First-principles data

NbAs (space group I41md), +2% biaxial strain in the (110) plane by HISS → calculated band-gap energy 0.0 eV [experiment: unstrained NbAs (I41md): band gap = 0 eV (metallic, no gap)]